Computed values

Y5AlS4 in I4/m; DFT (r2SCAN); cell volume per atom 22.4 Å³/atom
C4H16Ga2MnN4S4 in C2/c; r²SCAN+rVV10; cell volume per atom 10.5 Å³/atom [measured: volume 10.94 Å³/atom (293 K, diffraction)]
NbCoIr2 in Amm2; DFT (r2SCAN); cell volume per atom 14.2 Å³/atom
KLiPbSe2 in C2/m; r²SCAN+rVV10; cell volume per atom 28.8 Å³/atom
Cs2Be3Se4 in Ibam; DFT (r2SCAN); cell volume per atom 24.8 Å³/atom
La2Nb2O7 in C2/m; MACE-MPA-0 (machine-learned potential); cell volume per atom 18.2 Å³/atom
NbCoSn in P-62m; DFT (r2SCAN); cell volume per atom 16.2 Å³/atom [measured: NbCoSn (F-43m): volume 17.53 Å³/atom (diffraction)]
Co5Al6 in P-3m1; DFT (r2SCAN); cell volume per atom 12.3 Å³/atom
ScPt2Pb in Cmcm; HSE03; cell volume per atom 19.5 Å³/atom
AgCuSe2 in P21/c; DFT-PBEsol; cell volume per atom 19.5 Å³/atom
NbSn2Se2S4 in C2/m; r²SCAN+D3(BJ); cell volume per atom 23.4 Å³/atom
InGa6N4As3 in R3m, biaxially strained by -1% in the (0001) plane; DFT-PBEsol; cell volume per atom 16.2 Å³/atom